First-principles data

[PET-OMAD-S (machine-learned potential)] CoRuSi2 (P4/mmm): entropy at 298.15 K = 103.64 J/(mol K)
[GGA-PBEsol] Al3As4B (R3m): entropy at 298.15 K = 204.72 J/(mol K)
[GGA-PBEsol] chromium disilicide (CrSi2) (P6422): entropy at 298.15 K = 52.14 J/(mol K) [lab value: standard entropy = 58.6 J/(mol K) (298 K)]
[GGA-PBEsol] omega-phase titanium (Ti), pressure: 3 GPa: entropy at 298.15 K = 29.39 J/(mol K) [lab value: Ti (hexagonal, P63/mmc) at ambient pressure: standard entropy = 30.7 J/(mol K) (298 K)]
[GGA-PBEsol] wurtzite InP (P63mc): entropy at 298.15 K = 64.96 J/(mol K) [lab value: InP (F-43m): standard entropy = 59.8 J/(mol K) (298 K)]
[GGA-PBEsol] A-type lanthanum oxide (La2O3): entropy at 298.15 K = 130.10 J/(mol K) [lab value: standard entropy = 30.58 cal/(mol K) (298.15 K, measured from 16 K, estimated entropy below, cryogenic calorimetry)]
[PET-OMAD-S (machine-learned potential)] Mg2Sb2Sr (P-3m1): entropy at 298.15 K = 190.40 J/(mol K)
[PET-OMAD-S (machine-learned potential)] AlN2Sc (R-3m): entropy at 298.15 K = 54.44 J/(mol K)
[PET-OMAD-S (machine-learned potential)] rhombohedral Al4C3 (R-3m), at 15 GPa: entropy at 298.15 K = 81.90 J/(mol K) [lab value: Al4C3 (R-3m) at ambient pressure: standard entropy = 21.26 cal/(mol K) (298 K)]
[GGA-PBEsol] Pb2SnS2Se (P-3m1): entropy at 298.15 K = 275.94 J/(mol K)
[GGA-PBEsol] bismuth oxysulfide (Bi2O2S) (P-3m1): entropy at 298.15 K = 163.60 J/(mol K)
[PET-OMAD-S (machine-learned potential)] wurtzite beryllium sulfide (BeS): entropy at 298.15 K = 30.66 J/(mol K) [lab value: BeS (F-43m): standard entropy = 8 cal/(mol K) (298 K)]
[GGA-PBEsol] strontium nitride chloride (Sr2NCl) (R-3m): entropy at 298.15 K = 129.72 J/(mol K)
[PET-OMAD-S (machine-learned potential)] Au2Sc (I4/mmm): entropy at 298.15 K = 122.13 J/(mol K)
[PET-OMAD-S (machine-learned potential)] AsSiTa (P4/nmm): entropy at 298.15 K = 81.69 J/(mol K)
[PET-OMAD-S (machine-learned potential)] wurtzite GaN (P63mc): entropy at 298.15 K = 33.80 J/(mol K) [lab value: standard entropy = 36.5 J/(mol K) (powder, 298 K, heat-capacity calorimetry)]
[PET-OMAD-S (machine-learned potential)] delafossite copper gallium oxide (CuGaO2) (R-3m): entropy at 298.15 K = 85.80 J/(mol K) [lab value: standard entropy = 83.3 J/(mol K) (298 K)]
[PET-OMAD-S (machine-learned potential)] GaBAs2 (R3m): entropy at 298.15 K = 101.64 J/(mol K)
[PET-OMAD-S (machine-learned potential)] KNbO2 (P63/mmc): entropy at 298.15 K = 78.32 J/(mol K)
[PET-OMAD-S (machine-learned potential)] InNaS2 (R-3m): entropy at 298.15 K = 129.64 J/(mol K)
[GGA-PBEsol] xenotime yttrium phosphate (YPO4) (I41/amd): entropy at 298.15 K = 93.60 J/(mol K) [lab value: standard entropy = 93.84 J/(mol K) (298.15 K, experimental value quoted from Gavrichev et al. 2010)]
[PET-OMAD-S (machine-learned potential)] wurtzite beryllium telluride (BeTe): entropy at 298.15 K = 52.84 J/(mol K)
[GGA-PBEsol] barium oxide (BaO) (P63/mmc): entropy at 298.15 K = 69.40 J/(mol K) [lab value: BaO (cubic, Fm-3m): standard entropy = 72.1 J/(mol K) (298 K)]
[GGA-PBEsol] CdHgSSe (P3m1): entropy at 298.15 K = 174.16 J/(mol K)